r²SCAN and r²SCAN+rVV10 run on Ba4Au2AsP (P2/m, No. 10) finished: electronic dielectric constant = 9.95, ε_ion = 6.96, optical index n = 3.15, birefringence = 0.134, reflectivity below the band gap = 0.269, electronic part of the polarisability (αel) = 52.0 Å³ per formula unit
PET-MAD-S 1.6 (machine-learned potential) run on indium antimonide (Pmna, No. 53), uniaxial strain ε = -1.5% along [001] finished: V/N = 27.7 Å³ per atom; vs measured: unstrained InSb (F-43m): volume = 34.12 Å³/atom (diffraction)
r2SCAN run on Ti6CoIn2 (P-62m, No. 189) finished: ρλ product along the least favorable axis = 35.0 ×10⁻¹⁶ Ω m²
r2SCAN run on Ni2CuGa (P4/mmm, No. 123) finished: spectral width of the hyperbolic regime = 0.00 eV, absorptive part ε2 of the interband dielectric function averaged from 800 to 2500 nm = 56
r²SCAN+SOC run on Ca3Cu2Zn2As4 (P-3m1), electrons (remark: The undoped crystal's own electrons and holes change the coefficient by 10 μV/K or more up to 10¹⁸ per cm³ at 300 K, up to 10¹⁹ at 600 K and up to 10²⁰ at 900 K, and the second set's often at heavier doping and lower temperature too. Those values, of which some even have their sign reversed, hang on the gap, and on giving electrons and holes the same relaxation time. r2SCAN usually makes a gap too narrow. HSE06 gives these bands a gap of 0.61 eV) finished: S at carrier concentration 1e+18 cm⁻³ and T = 300 K = -344 μV/K, S at carrier concentration 1e+19 cm⁻³ and T = 300 K = -204 μV/K, S at carrier concentration 1e+20 cm⁻³ and T = 300 K = -115 μV/K, S at carrier concentration 1e+21 cm⁻³ and T = 300 K = -56 μV/K
HSE06+D3 run on zincblende GeSi finished: calculated Eg (direct) = 2.86 eV, calculated band gap with SOC = 0.99 eV, density ρ = 4.03 g cm⁻³, decomposition energy ΔEd (compound minus competing phases) = 16 meV/atom; vs measured: Si0.5Ge0.5 (alloy, amorphous): optical gap = 1.45 eV (film, hydrogenated a-Si,Ge:H, about 50 at.% Ge, glow discharge, Tauc plot)
r2SCAN run on cubic Laves phase SrIr2 finished: optical reflectivity R at 450 nm = 66 %, optical reflectivity R at 550 nm = 73 %, optical reflectivity R at 633 nm = 70 %, optical reflectivity R at 650 nm = 69 %
r2SCAN run on YMg6Hf (Cmmm, No. 65) finished: Fermi-level DOS including spin-orbit effects = 0.43 per eV per atom, E_coh (SOC) = 2.51 eV atom⁻¹